compound & symmetry & experimental value & method & spin magnetisation [T] \\
\hline
CoHfRh$_2$ & P4/mmm & - & r2SCAN + SOC & 0.48 \\
FeMnTi$_4$ & P4/mmm & - & r2SCAN + SOC & 0.29 \\
ThCr2Si2-type KNi$_2$Se$_2$ & I4/mmm & - & r2SCAN + SOC & 0.27 \\
BSe$_3$V & R$\bar{3}$ & - & r2SCAN + SOC & 0.14 \\
FeHf$_6$Sn$_2$ & P$\bar{6}$2m & - & r2SCAN + SOC & 0.06 \\
CoScZn & P$\bar{6}$2m & - & r2SCAN + SOC & 0.07 \\
FeSb2 & I4/mcm & - & r2SCAN + SOC & 0.50 \\
AlCoGaIr & P4mm & - & r2SCAN + SOC & 0.11 \\
CoMgZn$_2$ & I4/mmm & - & r2SCAN + SOC & 0.23 \\
Cr$_2$O$_7$Y$_2$ & I4$_1$/a & - & r2SCAN + SOC & 0.38 \\
Fe$_2$TaY & P4/mmm & - & r2SCAN + SOC & 0.60 \\
As$_4$Cr$_3$V & P2/m & - & r2SCAN + SOC & 0.05 \\
Cs2AgF4 & Cmce & saturation moment per atom = 0.1286 μB (saturation magnetization) & r2SCAN + SOC & 0.08 \\
F$_8$FeH$_2$Na$_2$ & C2/m & - & r2SCAN + SOC & 0.33 \\
Co$_4$YZn$_8$ & I4/mmm & - & r2SCAN + SOC & 0.36 \\
FePt$_4$Zn$_3$ & Pmma & - & r2SCAN + SOC & 0.39 \\